r²SCAN, against HSE06's band edges predicts that the point defect Na_{Mg} in ordered Mg0.25Zn0.75Se [#121] has an acceptor level position above E_v of 0.53 eV and a deepest defect level measured from the nearest band edge of 0.53 eV.

LDA predicts that V [Im-3m] (-0.75% uniaxial strain along [111]) has an average v_F of 3.962 10⁵ m/s, a Drude ħω_p (rms average over x, y and z) of 8.290 eV, an intraband plasma energy for polarisation parallel to the basal plane of 8.290 eV, a c-axis Drude plasma frequency of 8.291 eV, a product of resistivity and electron mean free path, averaged over directions of 3.423 10⁻¹⁶ Ω m² and a resistivity–mean free path product in the basal plane of 3.417 10⁻¹⁶ Ω m². When unstrained V (Im-3m) is measured, the plasma energy is 4.92 eV (from infrared Drude fit, optical), the plasma energy is 5.2 eV and the plasma energy is 5.16 eV (Drude fit by eye to infrared optical constants).

r²SCAN predicts that HfLu2MgO6 [#148] has a lowest optical phonon frequency at Γ (imaginary shown as negative) of 110.8 cm-1.

r²SCAN gives SnTi3 [#221] (remark: metallic, and in good metals electrons carry most of the heat) a speed of longitudinal sound waves of 5.42 km/s, a Debye temperature T_D of 362 K and a glass limit of κ_lat of 0.89 W m⁻¹ K⁻¹.

r²SCAN+SOC gives conduction electrons in SnHgCu2Te2S2 [#42] (remark: The undoped crystal's own electrons and holes change the coefficient by 10 μV/K or more up to 10¹⁹ per cm³ at 300 K, up to 10²⁰ at 600 K and up to 10²⁰ at 900 K, and the second set's often at heavier doping and lower temperature too. Those values, of which some even have their sign reversed, hang on the overlap, and on giving electrons and holes the same relaxation time. r2SCAN can close a real gap. HSE06 gives these bands a gap of 0.23 eV) a S at carrier concentration 1e+18 cm⁻³ and T = 600 K of -5 μV/K, a S at carrier concentration 1e+19 cm⁻³ and T = 600 K of -11 μV/K and a S at carrier concentration 1e+20 cm⁻³ and T = 600 K of -61 μV/K.

r²SCAN+rVV10 gives an orthorhombic AuSn4(001)/cubic Pd(100) junction an ideal work of separation of 3.32 J m-2, a minimum interfacial distance of 2.56 Å and a V_CPD of -0.80 eV.

r²SCAN with HSE06 band edges predicts that N on O's site in wolframite-type MgWO4 [P2/c] (site 4g at 0.28 0.39 0.06, in the growth that favours it most) (remark: further charges may be stable) has a defect formation enthalpy with the Fermi energy at midgap of 2.44 eV.

HSE06 gives Mn3Nd2Sb4S12 [#2] (remark: 4f levels left out) a theoretical smallest direct band-gap energy E_g,dir of 2.03 eV and a theoretical energy gap including spin-orbit interaction of 1.71 eV.

r²SCAN predicts that Hf2ZrTiN [P4/mmm] has a V/N of 17 Å^3/atom.

HSE06+D3(BJ) gives a two-dimensional (2D) nanosheet of SnVHfS6 [#8] (number of layers: 1) a CBM depth below vacuum of 5.8 eV.

r²SCAN+rVV10 predicts that Fr4SrCdPo4 [I222] has a magnetization M of 0.0 μB/atom.

r²SCAN predicts that Sn2Zn2Ba3 [#12] has an unscreened Drude plasma frequency ħω_p of 1.99 eV, a smallest principal Drude plasma energy ħω_p of 1.57 eV, a lowest bulk plasmon energy of 9.80 eV, a solar energy absorption of an opaque layer of 55 %, a light transmittance τ_v of a 10 nm layer of 33 % and a hyperbolic bandwidth of 0.00 eV.

r²SCAN predicts that PdAgSrF6 [#163] has a saturation magnetization of 0.086 T.

r²SCAN predicts that RhYbF6 [#225] has a formation energy of -2.9 eV atom⁻¹.

r²SCAN predicts that gallium-silicon-selenium glass (10 at.% Ga, 28 at.% Si and 62 at.% Se) (remark: a learned potential made the glass) has a low-frequency dielectric constant of 7.501.

HSE06 predicts that Ta2VC3 [P-3m1] (remark: without LO-TO splitting) has a highest optical phonon frequency at Γ of 690 cm-1.

r²SCAN+rVV10 gives Y2SbTe [#160] a L* (CIELAB colour) of 62, a colour parameter a* of -2, a b* of -8 and a metric chroma C*_ab of 8.

r²SCAN+rVV10 gives ScBr3 [#167] a V/N of 28 Å^3/atom.

r²SCANh predicts that Ir6Sc17LaO36 [#1] has a theoretical energy gap including spin-orbit interaction of 3.27 eV, a calculated density of 6.14 g/cm3 and an E_compound − E_competing phases of 67 meV atom⁻¹.

r²SCAN gives Y6Ge2AsS3 [#12] an elastic constant C11 of 175 GPa, an elastic constant C12 of 32.7 GPa, an elastic constant C13 of 30.6 GPa, an elastic constant C22 of 148 GPa, an elastic constant C23 of 60.5 GPa and an elastic constant C33 of 148 GPa.

r²SCAN+D4 predicts that MgBeSe2 [#115] has a lowest optical phonon frequency at Γ (imaginary shown as negative) of 107.6 cm-1, an average electronic part of the relative permittivity of 4.930, a directionally averaged long-wavelength refractive index of 2.220 and a Δn (n_e − n_o) of -0.009.

r²SCAN predicts that W2N3 [#182] has a calculated density of 12.62 g/cm3, an atomization energy per atom of 6.62 eV atom⁻¹ and a total density of states (TDOS) at E_F of 0.027 per eV per atom.

r²SCAN+rVV10 predicts that AgLa5Te8 [#82] has an Ag 4d electron count per atom (filled states) of 9.9, an occupied Ag 4d band center relative to the valence band maximum of -3.32 eV, a La 5d electron count per atom (filled states) of 1.9, a La 4f electron count per atom (filled states) of 0.2, an occupied La 4f band center relative to the valence band maximum of -1.18 eV and a Te 5s electron count per atom (filled states) of 1.7.

r²SCAN gives Mg2RhIn [P63/mmc] a ρλ figure of merit along the worst transport axis of 12.8 ×10⁻¹⁶ Ω m².

r²SCAN predicts that AlNi6La2Si [#12] has a Drude plasma energy ħΩ_p of 2.66 eV, a Fermi velocity v_F (rms) of 2.62 ×10⁵ m/s, a λ × ρ_0 of 20.2 ×10⁻¹⁶ Ω m², a lowest plasma frequency ω_p of 2.41 eV, an ω_p,max of 2.99 eV and a ρλ along the most favorable axis of 17.1 ×10⁻¹⁶ Ω m².

r²SCAN predicts that apatite-type Ba5As3O12Cl has a mass-specific isochoric heat capacity at 298 K of 0.366 J/(g K).

PBEsol gives NbReSi [P-62m] a V/N of 15 Å^3/atom.

PBEsol gives WHfCSi [#160] a V/N of 14 Å^3/atom.

r²SCAN+rVV10 gives C12H8MnN2O4 [#15] a zz component of the N electric-field-gradient tensor in its principal axis system of -7.73 ×10²¹ V/m², an asymmetry parameter of the electric field gradient at N of 0.25, a magnitude of C_Q(N) of 3.82 MHz, a position of the highest-frequency peak in the nitrogen NQR spectrum of 3.11 MHz, a zz component of the Mn electric-field-gradient tensor in its principal axis system of 1.35 ×10²¹ V/m² and an asymmetry parameter of the electric field gradient at Mn of 0.47.

HSE06 gives a disordered solid solution of CuAl0.125In0.875Se2 [#122] a theoretical energy gap including spin-orbit interaction of 0.87 eV and a theoretical bowing parameter b of the energy gap of 0.30 eV.

HSE06 gives NpK2CsO4 [#12] a theoretical band gap E_g of 2.8 eV.

r²SCAN predicts that CuPdMg2Ge2 [#72] has a light transmittance τ_v of a 10 nm layer of 53 %, a hyperbolic bandwidth of 0.00 eV and a ⟨ε_2^inter⟩ (800–2500 nm) of 30.